Computed values

| Crystal | Symmetry | Method | Formation energy from the elements [eV per atom] | measured |
|---|---|---|---|---|
| HfTi3 | P63/mmc | DFT-r2SCAN | 0.0 | - |
| Ti2PdPtIn2 | P-6m2 | DFT-r2SCAN | -0.6 | - |
| Fe5Ga2B2 | No. 64 | DFT-r2SCAN | -0.1 | - |
| Co2FeGa | Fm-3m | LAK | -0.2 | formation enthalpy -103.2 kJ/mol (powder, 298 K, high-temperature direct synthesis calorimetry) |
| NaBe2AsH2 | P21/m | DFT-r2SCAN | -0.3 | - |
| SnGe2 | No. 164 | AM05 | 0.0 | - |
| Cd4Se2STe | No. 65 | DFT-PBEsol | -0.4 | - |
| Ag7Cu8Al16S32Br | No. 35 | DFT-r2SCAN | -0.9 | - |
| Mg4Te2SSe | Pmm2 | DFT-PBEsol | -1.0 | - |
| SrMgAg5 | No. 119 | DFT-r2SCAN | -0.2 | - |
| AgTe | No. 62 | DFT-r2SCAN | -0.1 | - |
| CsNiRuCl6 | No. 149 | r2SCAN+U+rVV10 | -1.2 | - |
| KMnPuTe3 | No. 11 | r2SCAN+rVV10 | -1.1 | - |